formula; symmetry; case; lab value; theory; remark; result
chalcopyrite CdSnAs2; I-42d; -0.5% biaxial strain in the (100) plane; -; PET-OMat-S (machine-learned potential); -; min. optical phonon freq. at Γ (imag. as negative) 31.84 1/cm
AsGa2In4P5; #156; -; -; PET-OMat-S (machine-learned potential); -; "min. optical phonon freq. at Γ (imag. as negative) 33.75 1/cm; directionally averaged lattice thermal conductivity κL at 300 K 18.41 W/m·K; lattice thermal conductivity perpendicular to the c axis at 300 K 19.53 W/m·K; lattice thermal conductivity in the c direction at 300 K 16.18 W/m·K; lattice thermal conductivity (κxx + κyy + κzz)/3 at 300 K with one isotope per element 18.56 W/m·K"
GePb4Sn3; #35; +3.6% uniaxial strain along [001]; -; LDA; -; min. optical phonon freq. at Γ (imag. as negative) 20.84 1/cm
SrCa2Ga4; Immm; +1.2% biaxial strain in the (001) plane; -; PET-OMAD-S (machine-learned potential); -; min. optical phonon freq. at Γ (imag. as negative) 66.27 1/cm
NbCoPdSi2; I-4m2; -; -; HSE06; doubtful; min. optical phonon freq. at Γ (imag. as negative) 101.3 1/cm
spinel CdIn2O4; -; -1.2% biaxial strain in the (111) plane; -; PBEsol; -; min. optical phonon freq. at Γ (imag. as negative) 76.62 1/cm
Y2NBi; P4/nmm; -2% biaxial strain in the (110) plane; -; r2SCAN; -; min. optical phonon freq. at Γ (imag. as negative) 50.86 1/cm
Ca2LaTaO6; P21/c; -; -; PBEsol; -; "min. optical phonon freq. at Γ (imag. as negative) -27.98 1/cm; mean high-frequency relative permittivity 4.544; mean long-wavelength refractive index 2.132"
Cu7Ni2; #71; -; -; PBEsol; -; min. optical phonon freq. at Γ (imag. as negative) 58.12 1/cm
Mg2PN3; Cmc21; +2% biaxial strain in the (100) plane, other dimensions held; -; r2SCAN; -; "min. optical phonon freq. at Γ (imag. as negative) 232.4 1/cm; mean high-frequency relative permittivity 4.015; mean long-wavelength refractive index 2.004"
Al3AsPSb; #8; -; -; r2SCAN; -; min. optical phonon freq. at Γ (imag. as negative) 54.97 1/cm
delafossite CuAlO2; R-3m; -0.8% uniaxial strain along [11-20]; unstrained CuAlO2 (R-3m): electronic permittivity 5.1 (single crystal, in the basal plane, fit to refractive-index dispersion from interference fringes); r2SCAN+D4; -; "min. optical phonon freq. at Γ (imag. as negative) 156.4 1/cm; mean high-frequency relative permittivity 5.292; mean long-wavelength refractive index 2.300"